Calculated properties

AgGa<sub>2</sub>AsS<sub>2</sub> in P-4m2, no. 115
functional: HSE06 hybrid DFT
formation energy: -0.54 eV/atom

Sn<sub>4</sub>As<sub>3</sub> in R-3m, no. 166
functional: revPBE+D3
lattice constant a: 4.066 Å
lattice constant c: 35.620 Å
lab value: a = 4.09, c = 36.06 Å (laitakarite type)

ordered CaTe<sub>0.8</sub>Se<sub>0.2</sub> in Immm, no. 71, p-type carriers
functional: r2SCAN + spin-orbit coupling
Seebeck coefficient at 900 K (doping 1e+18 per cm³): 591 μV/K
Seebeck coefficient at 900 K (doping 1e+19 per cm³): 395 μV/K
Seebeck coefficient at 900 K (doping 1e+20 per cm³): 210 μV/K
Seebeck coefficient at 900 K (doping 1e+21 per cm³): 67 μV/K

(C<sub>6</sub>H<sub>10</sub>N<sub>2</sub>)Cl<sub>2</sub> in P-1, no. 2
functional: r2SCAN+rVV10
mean Bader basin volume (C): 10.4 Å³
mean Bader basin volume (H): 3.8 Å³
mean Bader basin volume (N): 12.7 Å³
mean Bader basin volume (Cl): 32.2 Å³

Ba<sub>2</sub>Bi<sub>2</sub>O<sub>2</sub>Se<sub>3</sub> in C2/m, no. 12
functional: r2SCAN + spin-orbit coupling
remark: The undoped crystal's own electrons and holes change the coefficient by 10 μV/K or more up to 10¹⁸ per cm³ at 900 K, and the second set's often at heavier doping and lower temperature too. Those values hang on the gap, and on giving electrons and holes the same relaxation time. r2SCAN usually makes a gap too narrow. HSE06 gives these bands a gap of 1.42 eV
undoped Seebeck coefficient (best conducting, 600 K): -505 μV/K
undoped Seebeck coefficient (best conducting, 900 K): -352 μV/K
undoped Seebeck coefficient (second, 600 K): 1060 μV/K
undoped Seebeck coefficient (second, 900 K): 790 μV/K
undoped Seebeck coefficient (third, 600 K): 934 μV/K
undoped Seebeck coefficient (third, 900 K): 714 μV/K

Tl<sub>2</sub>Ta<sub>3</sub>NbO<sub>11</sub> in C2/c, no. 15
functional: G0W0 from r2SCAN
calculated excess of the least direct gap over the band gap by G0W0, before the exciton: 0.05 eV

a-NbO (atomic ratio Nb:O = 28.6:71.4), vacancy on the O site (V<sub>O</sub>), mean over sites, Fermi level at the valence band's top, against O2 molecules
functional: HSE06 hybrid DFT
remark: this method failed its lab check; a learned potential made the glass
formation energy (charge +2): -3.64 eV
formation energy (charge +1): 0.19 eV

intermetallic Y5AlBi2 in Pnma
functional: r2SCAN+rVV10
electrons per atom (filled shells, Y 4d): 2.0
band centre from the Fermi level (filled shells, Y 4d): -1.68 eV
electrons per atom (filled shells, Al 3p): 2.6
band centre from the Fermi level (filled shells, Al 3p): -1.34 eV
electrons per atom (filled shells, Bi 6s): 1.6
band centre from the Fermi level (filled shells, Bi 6s): -11.34 eV

AgSn<sub>5</sub> in Fmmm, no. 69, neutral vacancy on the Sn sublattice (V<sub>Sn</sub>) (13-fold site), 24-atom cell
functional: r2SCAN meta-GGA
remark: doubtful: it relaxed to a cell whose proportions differ from the given one's by over 8%
density of states within about 0.4 eV of the Fermi level: 0.426 states/eV per atom

Sc<sub>2</sub>MgPd<sub>4</sub>In in P4/mmm, no. 123
functional: r2SCAN meta-GGA
quadrupole coupling size (Pd): 26.4 MHz
highest NQR line (Pd): 7.45 MHz
field gradient Vzz (In): 0.30 ×10²¹ V/m²
field gradient's asymmetry (In): 0.00
quadrupole coupling size (In): 5.62 MHz
highest NQR line (In): 0.937 MHz

diindium pentatelluride in I4/m, no. 87
functional: HLE16
mean electronic relative permittivity: 9.738
long-wavelength refractive index (mean over directions): 3.121

Rb<sub>2</sub>K<sub>2</sub>RuO<sub>4</sub> in C2/m, no. 12
functional: r2SCAN meta-GGA
field gradient Vzz (O): -2.09 ×10²¹ V/m²
field gradient's asymmetry (O): 0.24
quadrupole coupling size (O): 1.30 MHz
highest NQR line (O): 0.384 MHz

C15 NbCo<sub>2</sub> in Fd-3m, no. 227
functional: PET-OMat-S (machine-learned potential)
volume: 12.6 Å³/atom
lab value: volume = 12.95 Å³/atom (diffraction)

Y<sub>10</sub>NiSi<sub>5</sub> in Fmm2, no. 42
functional: r2SCAN meta-GGA
resistivity times mean free path along worst axis: 51.1 ×10⁻¹⁶ Ω m²
spin polarisation of current: 15 %

Ti<sub>3</sub>Zn in Pmmn, no. 59
functional: r2SCAN meta-GGA
formation energy: -0.10 eV/atom

ordered Cd<sub>0.5</sub>Zn<sub>0.5</sub>Se in P-4m2, no. 115
functional: r2SCAN+rVV10
isochoric specific heat at 298 K: 0.284 J/(g K)

HfZrCu in I4mm
functional: PBEsol+SOC
density of states within about 0.2 eV of the Fermi level: 0.552 states/eV per atom
mean Fermi velocity: 3.839 10⁵ m/s

LaPtCuAl<sub>2</sub> in P4/nmm, no. 129
functional: r2SCAN meta-GGA
mean Bader charge (La): 1.57 e
mean Bader charge (Pt): -3.20 e
mean Bader charge (Cu): -1.33 e
mean Bader charge (Al): 1.48 e

YPdPt in Cmcm, no. 63
functional: r2SCAN meta-GGA
states at the Fermi level per eV per atom of its element (Y 4d): 0.33
states at the Fermi level per eV per atom of its element (Pd 4d): 0.083
states at the Fermi level per eV per atom of its element (Pt 5d): 0.14

Mn<sub>4</sub>Os<sub>2</sub>Zn<sub>2</sub>C in P4/mmm, no. 123, (112) face
functional: r2SCAN meta-GGA
work function: 4.79 eV

L21 Co<sub>2</sub>FeIn
functional: DFT (PBEsol)
lowest optical phonon at the zone centre (negative if imaginary): 181.1 cm⁻¹

Sr<sub>2</sub>MgAu<sub>4</sub>Sn<sub>3</sub> in P-4m2, no. 115
functional: r2SCAN meta-GGA
permittivity at 633 nm (ε1): -2.2
permittivity at 633 nm (ε2): 17

PbSi<sub>2</sub>Ge<sub>3</sub> in C222<sub>1</sub>, no. 20
functional: HSE06 hybrid DFT
calculated band gap: 0.58 eV

TiNb2O3 in P4/mmm
functional: r2SCAN meta-GGA
volume: 12.1 Å³/atom

BaSrCa in P3m1, no. 156
functional: r2SCAN meta-GGA
calculated band gap: 0.00 eV

La<sub>4</sub>GePTe<sub>2</sub> in P2/m, no. 10
functional: optPBE-vdW
volume: 32.1 Å³/atom

MgCu<sub>2</sub>Ga<sub>4</sub> in C2/m, no. 12
functional: r2SCAN meta-GGA
resistivity times mean free path along worst axis: 13.7 ×10⁻¹⁶ Ω m²

ordered Mg<sub>0.8</sub>Cd<sub>0.2</sub>Se in P3m1, no. 156, at 300 K
functional: r2SCAN+rVV10
median speed (heat carriers along the worst direction): 1.9 km/s
median lifetime (heat carriers along the worst direction): 93 ps

Mg<sub>5</sub>Zr<sub>3</sub> in P4/mmm, no. 123
functional: r2SCAN meta-GGA
states at the Fermi level: 0.48 per eV per atom

Ag<sub>15</sub>Pd<sub>2</sub>Ir<sub>15</sub>S<sub>32</sub> in P2, no. 3
functional: r2SCANh
calculated band gap: 1.15 eV

Ni2Hf0.75Ta0.25Al in Fm-3m, random alloy
functional: r2SCAN meta-GGA
volume: 13.6 Å³/atom

Zr<sub>2</sub>Pt<sub>2</sub>AlSb in I-42d, no. 122
functional: r2SCAN meta-GGA
electronic permittivity: 15.8
ionic permittivity: 4.41
refractive index: 3.98
birefringence: 0.019
reflectance below the gap: 0.358
electronic polarisability: 24.8 Å³ per formula unit